DFT results

According to r²SCAN50, Li₂CdSiSe₄ [I4̄, tetragonal] (-2.4% uniaxial strain along [100]) has a calculated band gap of 5.9 eV. According to HSE06 hybrid DFT, a random solid solution of La₀.₃₇₅Ca₀.₆₂₅VO₃ [Pnma, orthorhombic] has a calculated band gap of 1.2 eV. At the r²SCANh level, Ga2TeSe2 [I41md] shows a calculated band gap of 2.7 eV. According to GW (G0W0@r²SCAN), spinel CoRh₂O₄ has a calculated band gap of 1.9 eV. At the HSE06 hybrid DFT level, Ba₄PI₂Br₃ [Cm, monoclinic] shows a calculated band gap of 2.4 eV. According to PBEsol+SOC, ZrIn₂Ga [I4/mmm, tetragonal] (at 1.5 GPa) has a calculated band gap of 0.0 eV. At the HSE06 hybrid DFT level, KNaPdCl₆ [P312, trigonal] shows a calculated band gap of 2.8 eV. At the HSE06 hybrid DFT level, FrBrF2 [R-3m] shows a calculated band gap of 4.9 eV. At the r2SCAN meta-GGA level, YCoIr2Ga4 [R-3m] shows a calculated band gap of 0.0 eV. At the DFT (PBEsol) level, Cs₂H₂Te [C2/c, monoclinic] shows a calculated band gap of 2.7 eV. At the rev-vdW-DF2 level, CaLaRu₄Ge₄ [P4/mmm, tetragonal] shows a calculated band gap of 0.0 eV. According to HSE06 hybrid DFT, LaHAt₂ [P6₃/mmc, hexagonal] has a calculated band gap of 3.5 eV. According to HSE06 hybrid DFT, Rb₃SbSe₃ [P2₁3, cubic] has a calculated band gap of 3.1 eV. At the GLLB-SC level, PNO [I2₁2₁2₁, orthorhombic] (-1% biaxial strain in the (010) plane) shows a calculated band gap of 8.4 eV. According to HSE06 hybrid DFT, Mg₄Sc₆HfZr [I4/mmm, tetragonal] (-1% biaxial strain in the (001) plane) has a calculated band gap of 0.0 eV. At the HSE06 hybrid DFT level, Sr₂Ru₃O₁₀ [C2, monoclinic] shows a calculated band gap of 1.8 eV. According to LDA (VWN), FeNiSe [P3̄m1, trigonal] has a calculated band gap of 0.0 eV. At the HSE06 hybrid DFT level, a (100) slab of Ta₄Ga₂C (about 7 Å thick (on the ordered crystal's own axes), with Zr for the outermost Ta) shows a calculated band gap of 0.0 eV. At the RPBE level, NaB₁₅ [Imma, orthorhombic] shows a calculated band gap of 0.0 eV. According to HSE06 hybrid DFT, FeRuGa [Cm, monoclinic] (remark: not the ground state) has a calculated band gap of 0.0 eV. At the HSE06 hybrid DFT level, a random solid solution of RuGe₀.₈₉₁Si₀.₁₀₉ [P2₁3, cubic] shows a calculated band gap of 0.6 eV. At the r²SCAN-L level, Au3In2 [R-3m] shows a calculated band gap of 0.0 eV. According to r2SCAN meta-GGA, BeCd₄Se₄S [I4̄, tetragonal] has a calculated band gap of 1.6 eV. At the HSE06 hybrid DFT level, BaZnTeO₅ [C2/c, monoclinic] shows a calculated band gap of 3.3 eV. At the DFT (PBEsol) level, FeCo3Ni4 [R3m] shows a calculated band gap of 0.0 eV. According to HSE06 hybrid DFT, Sr₃Fe₂O₅ [Immm, orthorhombic] (at 4 GPa) (remark: doubtful) has a calculated band gap of 1.0 eV. At the rMS-RPBEl level, HfIrPdIn [F-43m] shows a calculated band gap of 0.0 eV. At the DD-r²SCANH with spin-orbit coupling level, MgIn₁₀Se₈S₈ [R3̄m, rhombohedral] shows a calculated band gap of 1.2 eV. According to HSE06 hybrid DFT, B₃As₂Sb [P3m1, trigonal] has a calculated band gap of 1.3 eV. At the TPSS level, Ge5SSe2Te2 [R3m] shows a calculated band gap of 0.2 eV. At the DFT-LDA level, φ-AgIn₂ [I4/mcm, tetragonal] (-0.75% uniaxial strain along [001]) shows a calculated band gap of 0.0 eV. In experiments on unstrained AgIn2 (C16, I4/mcm), the band gap is 0 eV (a metal, no gap). According to r²SCAN+rVV10, Zn2TaN3 [Cmc21] has a calculated band gap of 2.6 eV. Experimentally, Zn2TaN3 (alloy, P63mc) has a band gap of 2.4 eV (film, UV-Vis absorption).